{"formula": "BaPdBN", "sg": "P4/nmm", "xc": "PET-OMat-S (machine-learned potential)", "mean atomic volume [Å^3/atom]": 17}
{"formula": "vanadium dioxide (VO2)", "sg": "No. 42", "xc": "DFT-LDA", "remark": "doubtful: the cell isn't fully relaxed", "mean atomic volume [Å^3/atom]": 10, "expt.": "VO2 (P21/c): volume 9.79 Å³/atom (diffraction)"}
{"formula": "Pd5Cu2Al", "sg": "No. 55", "xc": "r2SCAN meta-GGA", "mean atomic volume [Å^3/atom]": 14}
{"formula": "GdIn16VAs6Se36", "sg": "P1", "xc": "r2SCAN+rVV10", "mean atomic volume [Å^3/atom]": 27}
{"formula": "Mn2AlO4", "sg": "No. 62", "xc": "r2SCAN+U", "mean atomic volume [Å^3/atom]": 11}
{"formula": "Pd12AuSn3", "sg": "No. 123", "case": "uniaxial [001] strain of +1%", "xc": "SOGGA", "mean atomic volume [Å^3/atom]": 15}
{"formula": "Ru4CuAl3", "sg": "R-3m", "xc": "DFT (PBEsol)", "mean atomic volume [Å^3/atom]": 13}
{"formula": "SrPt3In2", "sg": "No. 191", "xc": "r2SCAN meta-GGA", "mean atomic volume [Å^3/atom]": 21}
{"formula": "MgMnB4", "sg": "Pbam", "case": "no spin", "xc": "r2SCAN meta-GGA", "mean atomic volume [Å^3/atom]": 9}
{"formula": "PaBC", "sg": "No. 63", "xc": "r2SCAN meta-GGA", "mean atomic volume [Å^3/atom]": 13}
{"formula": "MgSc2SnO6", "sg": "No. 146", "case": "P = 4 GPa", "xc": "DFT-LDA", "mean atomic volume [Å^3/atom]": 11}
{"formula": "NiCoO2", "sg": "No. 166", "xc": "r2SCAN+U", "mean atomic volume [Å^3/atom]": 10}
{"formula": "Ba2OS", "sg": "No. 166", "xc": "r2SCAN+rVV10", "mean atomic volume [Å^3/atom]": 26}
{"formula": "ordered Mg0.5Zn0.5O", "sg": "No. 156", "case": "3/3 superlattice", "xc": "PET-MAD-S 1.6 (machine-learned potential)", "mean atomic volume [Å^3/atom]": 12}
{"formula": "CdSiN2", "sg": "No. 122", "case": "P = 8 GPa", "xc": "PET-OMAD-S+D3(BJ) (machine-learned potential)", "mean atomic volume [Å^3/atom]": 11}
{"formula": "InAl5N4As2", "sg": "R3", "case": "+1.6% biaxial strain in the (0001) plane", "xc": "DFT (PBEsol)", "mean atomic volume [Å^3/atom]": 16}
{"formula": "Fe5GaAl2", "sg": "No. 123", "xc": "r2SCAN meta-GGA", "mean atomic volume [Å^3/atom]": 12}
{"formula": "LuPt2Al2", "sg": "P4/nmm", "case": "-1% uniaxial strain along [110]", "xc": "DFT (PBEsol)", "mean atomic volume [Å^3/atom]": 17}
{"formula": "V2GaC", "sg": "P63/mmc", "case": "-1.2% biaxial strain in the (10-10) plane", "xc": "DFT (PBEsol)", "mean atomic volume [Å^3/atom]": 11}
{"formula": "cinnabar-type mercury selenide", "xc": "vdW-DF3-opt1", "mean atomic volume [Å^3/atom]": 26, "expt.": "HgSe (F-43m): volume 28.15 Å³/atom (diffraction)"}
{"formula": "Cu3Pb", "sg": "R-3m", "xc": "DFT (PBEsol)", "mean atomic volume [Å^3/atom]": 15}
{"formula": "AuIn", "sg": "No. 194", "xc": "AM05", "mean atomic volume [Å^3/atom]": 22}
{"formula": "WMnFeAl", "sg": "No. 216", "xc": "MACE-MPA-0 (machine-learned potential)", "mean atomic volume [Å^3/atom]": 13}
{"formula": "YIr", "sg": "No. 63", "xc": "r2SCAN meta-GGA", "mean atomic volume [Å^3/atom]": 22, "expt.": "YIr (Pm-3m): volume 19.65 Å³/atom (diffraction)"}
{"formula": "Mo2O3", "sg": "Pbcn", "xc": "r2SCAN+U", "mean atomic volume [Å^3/atom]": 12}
{"formula": "strontium copper tungstate (Sr2CuWO6)", "sg": "No. 87", "xc": "r2SCAN+U", "mean atomic volume [Å^3/atom]": 12, "expt.": "volume 12.32 Å³/atom (diffraction)"}
{"formula": "Ti2TaNb3", "sg": "P-1", "xc": "r2SCAN meta-GGA", "mean atomic volume [Å^3/atom]": 18}
{"formula": "Ba2Zn3Ga", "sg": "No. 25", "xc": "HSE06 hybrid DFT", "mean atomic volume [Å^3/atom]": 29}
{"formula": "Ca4Ru6O19", "sg": "I23", "xc": "r2SCAN meta-GGA", "mean atomic volume [Å^3/atom]": 13}
{"formula": "Nb3Se8Br4", "sg": "P2/m", "xc": "r2SCAN+rVV10", "mean atomic volume [Å^3/atom]": 27}
{"formula": "MgLa3Ru", "sg": "No. 221", "case": "biaxially strained by +1% in the (001) plane", "xc": "DFT-LDA", "mean atomic volume [Å^3/atom]": 32}
{"formula": "ordered HgS0.5Te0.5", "sg": "No. 115", "case": "biaxially strained by +2% in the (001) plane", "xc": "PBEsol+D3(BJ)", "mean atomic volume [Å^3/atom]": 29}